Formula & Symmetry & System & Method & Remark & Result & measured \\
\hline
monoclinic C$_{6}$H$_{4}$N$_{4}$O$_{3}$Zn & P2$_{1}$/c, monoclinic & - & HSE06 & - & calculated E$_{g}$ (direct) 4.30 eV; calculated fundamental gap including spin–orbit effects 4.22 eV & - \\
orthorhombic perovskite lanthanum gallate & - & - & r2SCAN & - & magnitude of e²qQ/h at the Ga site 1.90 MHz; frequency of the uppermost Ga NQR line 0.957 MHz & quadrupole coupling 2 MHz (for Ga, for ⁶⁹Ga, by solid-state NMR, on a powder) \\
LaPtIn6 & P4/mmm & - & r2SCAN & - & La 5d contribution to N(E$_{F}$) in states per eV per La atom 0.38; La 4f contribution to N(E$_{F}$) in states per eV per La atom 0.21; Pt 5d contribution to N(E$_{F}$) in states per eV per Pt atom 0.090; In 5s contribution to N(E$_{F}$) in states per eV per In atom 0.056; In 5p contribution to N(E$_{F}$) in states per eV per In atom 0.20 & - \\
triclinic C$_{12}$H$_{24}$Br$_{2}$FeN$_{24}$O$_{6}$ & P-1, triclinic & - & r2SCAN+rVV10 & - & average atomic basin volume of iron from Bader analysis 8.0 Å3; average atomic basin volume of carbon from Bader analysis 8.6 Å3; average atomic basin volume of oxygen from Bader analysis 17.4 Å3; average atomic basin volume of nitrogen from Bader analysis 12.3 Å3; average atomic basin volume of hydrogen from Bader analysis 3.6 Å3; average atomic basin volume of bromine from Bader analysis 40.9 Å3 & - \\
(010)-oriented triclinic Sm(IO$_{3}$)$_{3}$·2H$_{2}$O surface & P-1, triclinic & top layer half a layer of O, then half a layer of H, O, 2 H, half a layer of O and IO, from the bulk band edges & r2SCAN+rVV10 & 4f levels left out & VBM depth below vacuum 8.00 eV & - \\
β-silicon nitride & P6$_{3}$/m, hexagonal & aluminum-aluminum pair (AlSi–AlSi) & HSE06 & - & E(0/−1) - E$_{VBM}$ 0.53 eV; E$_{CBM}$ - E(0/−1) 5.25 eV; E(−1/−2) - E$_{VBM}$ 1.60 eV; E$_{CBM}$ - E(−1/−2) 4.18 eV & - \\
orthorhombic SrCaMgSbAs & Cmc2$_{1}$, orthorhombic & interstitial hydrogen atom (H$_{\mathrm{i}}$), in the growth that favours it most & r2SCAN+rVV10 with HSE06 band edges & - & defect formation energy at the valence band maximum (q = +1) 1.03 eV; defect formation energy at the valence band maximum (q = -1) 2.13 eV & - \\
monoclinic Zn$_{2}$Sn$_{2}$SiO$_{8}$ & C2/m, monoclinic & on the lattice of Cd2Sn2SiO8 & PBEsol & doubtful & reciprocal of the direction-averaged inverse hole effective mass 7.875 m_0 & - \\
tetragonal BaZnAsF & P4/nmm, tetragonal & aluminum substituting for zinc (AlZn), in the growth that favours it most & r2SCAN with HSE06 band edges & further charges may be stable & defect formation energy E^f for a mid-gap Fermi level -0.27 eV & - \\
MoO2 & P42/mnm & on the lattice of VO2 & HSE06 & - & density of states N(E) averaged over approximately E$_{F}$ ± 0.2 eV 0.350 states/eV per atom & - \\
UMoO5 & C2/c & - & r2SCAN+U & - & m$_{e}$* along c 1.2 m_0; m$_{e}$*[010] 6.3 m_0; electron effective mass perpendicular to the bc plane 30 m_0 & - \\
orthorhombic Mg$_{2}$NiPdGa$_{4}$ intermetallic & Amm2, orthorhombic & - & r2SCAN & - & density of states at the Fermi level 0.31 per eV per atom & - \\
trigonal Ru$_{2}$Co intermetallic & P-3m1, trigonal & (0001)-oriented surface, 12.6 Å film & LDA & - & net spin moment 0.17 μB/atom & - \\
hexagonal PrAuSn intermetallic & P6$_{3}$/mmc, hexagonal & - & r2SCAN & - & reflection dip wavelength λ$_{dip}$ 440 nm; R at the reflectance dip 37 % & - \\
WMo2NiB3 & Cmcm & - & r2SCAN & - & E$_{form}$ -0.49 eV atom⁻¹ & - \\
cubic Ce$_{3}$In intermetallic & Pm-3m, cubic & dilute Al dopant & r2SCAN & it replaces In & enthalpy of solution at saturation 0.06 eV; solute misfit volume -9.1 Å³ per solute atom; solute magnetic moment -0.1 μ_B & - \\